First-principles data

r2SCAN meta-GGA predicts that NiIr (space group I41/amd) has a ΔE_hull of 0.0 meV per atom, an atomisation energy per atom of 5.91 eV atom⁻¹, a density of states at the Fermi energy of 0.98 per eV per atom, a band-structure Sommerfeld coefficient γ_band of 4.62 mJ/(mol K²), a density of 16.83 g/cm^3 and a formation enthalpy with spin-orbit coupling of -0.033 eV atom⁻¹.

r²SCAN+rVV10 gives cubic CuYbK2Cl6 (space group Fm-3m, cubic) a ΔE_hull of 31 meV per atom, an atomisation energy per atom of 3.64 eV atom⁻¹, a density of states at the Fermi energy of 0.51 per eV per atom, a band-structure Sommerfeld coefficient γ_band of 11.9 mJ/(mol K²), a density of 3.41 g/cm^3 and a formation enthalpy with spin-orbit coupling of -2.042 eV atom⁻¹.

r2SCAN meta-GGA gives monoclinic Ni2Co4La3 (space group C2/m, monoclinic) a ΔE_hull of 95 meV per atom, an atomisation energy per atom of 4.48 eV atom⁻¹, a density of states at the Fermi energy of 0.56 per eV per atom, a band-structure Sommerfeld coefficient γ_band of 11.88 mJ/(mol K²) and a density of 7.23 g/cm^3.

PBEsol+DMFT gives the (100) surface of tetragonal NiSr2O3Cl (space group P4/nmm, tetragonal) (film thickness 7.6 Å) a Sommerfeld coefficient γ of 45.325 mJ/(mol K²).

r²SCAN+rVV10 gives RhAuBi6 (space group C2/m) a ΔE_hull of 52 meV per atom, an atomisation energy per atom of 3.15 eV atom⁻¹, a density of states at the Fermi energy of 0.53 per eV per atom, a band-structure Sommerfeld coefficient γ_band of 10.00 mJ/(mol K²), a density of 10.71 g/cm^3 and a formation enthalpy with spin-orbit coupling of -0.001 eV atom⁻¹.

r2SCAN meta-GGA predicts that U4Os7Ge6 (space group Im-3m) has a ΔE_hull of 0.0 meV per atom, an atomisation energy per atom of 6.43 eV atom⁻¹, a density of states at the Fermi energy of 1.08 per eV per atom, a band-structure Sommerfeld coefficient γ_band of 43.5 mJ/(mol K²), a density of 15.52 g/cm^3 and a formation enthalpy with spin-orbit coupling of -0.463 eV atom⁻¹.

r2SCAN meta-GGA gives tetragonal Sn2Cu4TiSc (space group P4/mmm, tetragonal) a ΔE_hull of 117 meV per atom, an atomisation energy per atom of 4.05 eV atom⁻¹, a density of states at the Fermi energy of 0.37 per eV per atom, a band-structure Sommerfeld coefficient γ_band of 6.96 mJ/(mol K²), a density of 7.76 g/cm^3 and a formation enthalpy with spin-orbit coupling of -0.201 eV atom⁻¹.

PET-OMAD, anharmonic (SCPH), at 300 K, on a structure that the potential relaxed and DFT didn't gives fresnoite (TiBa2Si2O8) (temperature: 300) a V(300 K) from SCPH with an ML potential of 14.74 Å³ per atom and a vibrational entropy at 300 K from SCPH with a machine-learning potential of 276 J/(mol K). As measured, it has a volume of 14.54 Å³/atom (diffraction).

r2SCAN meta-GGA gives hexagonal Nb4GeC2N (space group P-6m2, hexagonal) a ΔE_hull of 65 meV per atom, an atomisation energy per atom of 6.94 eV atom⁻¹, a density of states at the Fermi energy of 0.41 per eV per atom, a band-structure Sommerfeld coefficient γ_band of 7.68 mJ/(mol K²) and a density of 7.82 g/cm^3.

a learned potential, harmonic, at constant volume, without any electrons' part, on a structure that the potential relaxed and DFT didn't predicts that Ag2HgGeSeS3 (space group Cm) has a harmonic phonon heat capacity at 298 K calculated with a machine-learned potential of 184.8 J/(mol K).

r²SCAN, harmonic, at constant volume gives Mg2Pt3O8 (space group C2/m) a CV(298 K) from r2SCAN harmonic phonons of 234 J/(mol K).

PBEsol+DMFT gives Pd3Hg (space group I4/mmm) a Sommerfeld coefficient γ of 2.348 mJ/(mol K²).

r2SCAN meta-GGA gives NbCr3Ga2C2 (space group P3m1) a ΔE_hull of 37 meV per atom, an atomisation energy per atom of 4.93 eV atom⁻¹, a density of states at the Fermi energy of 0.26 per eV per atom, a band-structure Sommerfeld coefficient γ_band of 4.96 mJ/(mol K²) and a density of 6.79 g/cm^3.

r²SCAN+rVV10 predicts that a-ZnSnOx (Zn:Sn = 80:20) (remark: a learned potential made the glass) has a phonon contribution to the entropy at 300 K of 2.74 k_B per atom and a vibrational zero-point energy of 60.1 meV per atom.

r2SCAN meta-GGA gives tetragonal InPd7Te2 (space group I4/mmm, tetragonal) a ΔE_hull of 35 meV per atom, an atomisation energy per atom of 3.94 eV atom⁻¹, a density of states at the Fermi energy of 0.46 per eV per atom, a band-structure Sommerfeld coefficient γ_band of 10.9 mJ/(mol K²), a density of 10.13 g/cm^3 and a formation enthalpy with spin-orbit coupling of -0.366 eV atom⁻¹.

PBEsol+DMFT gives monoclinic Cr2WTaC4 (space group C2/m, monoclinic) a Sommerfeld coefficient γ of 32.928 mJ/(mol K²).